First-principles data

PuSBr (space group Pmmn) by HSE06 hybrid DFT => computed Eg^dir 2.83 eV
rhombohedral SnRbH3 (space group R3m) by r²SCAN+rVV10 => computed Eg^dir 1.76 eV
hexagonal YTbH2I4 (space group P-6m2) by r²SCAN+rVV10 (remark: 4f levels left out) => computed Eg^dir 3.44 eV, computed band gap with SOC 3.01 eV, computed smallest same-k valence-to-conduction gap with SOC 3.31 eV
tetragonal CuMgAs (space group P4/nmm) by HSE06 hybrid DFT => computed Eg^dir 0.41 eV, computed band gap with SOC 0.15 eV, computed smallest same-k valence-to-conduction gap with SOC 0.33 eV
trigonal VInSbF6 (space group P3) by r²SCAN+U+rVV10 => computed Eg^dir 1.96 eV, computed band gap with SOC 1.73 eV
gamma-tin(IV) nitride by HSE06 hybrid DFT => computed Eg^dir 1.64 eV [expt.: band gap = 1.6 eV (powder, soft X-ray absorption and emission spectroscopy)]
orthorhombic C5H8FNO2 (space group P212121) by HSE06 hybrid DFT => computed Eg^dir 6.97 eV, computed band gap with SOC 6.97 eV
rhombohedral antimony trisulfate (Sb2(SO4)3) (space group R-3c) by HSE06 hybrid DFT => computed Eg^dir 5.14 eV, computed band gap with SOC 4.96 eV, computed smallest same-k valence-to-conduction gap with SOC 4.97 eV
monoclinic SnRhTi (space group Cm) by HSE06 hybrid DFT => computed Eg^dir 1.12 eV, computed band gap with SOC 0.72 eV, computed smallest same-k valence-to-conduction gap with SOC 1.06 eV
orthorhombic Mg2AlO5B (space group Pbam) by HSE06 hybrid DFT => computed Eg^dir 7.30 eV, computed band gap with SOC 7.27 eV
orthorhombic silicon(IV) selenide, after r2SCAN+rVV10 structural relaxation by HISS => computed Eg^dir 3.25 eV
triclinic Cs2ThS4H2 (space group P-1) by r²SCAN+rVV10 => computed Eg^dir 3.12 eV, computed band gap with SOC 2.99 eV
monoclinic SnInF3 (space group P21/m) by r²SCAN+rVV10 => computed Eg^dir 2.11 eV, computed band gap with SOC 1.76 eV
fluorite cadmium(II) fluoride by HSE06 hybrid DFT => computed Eg^dir 5.73 eV [expt.: smallest direct gap = 8.7 eV]
tetragonal ZnHoAsO (space group P4/nmm) by r2SCAN meta-GGA (remark: 4f levels left out) => computed Eg^dir 1.57 eV
rhombohedral ordered MgSe0.75S0.25 (space group R3m) by HSE06 hybrid DFT => computed Eg^dir 3.69 eV